crystal  symmetry  system  experiment  theory  volume [Å³/atom]
Cs₂PdI₂Br₄  P4/mmm  spin polarization neglected  Cs2PdI2Br4 (I4/mmm): volume 36.38 Å³/atom (diffraction)  HSEsol  35.9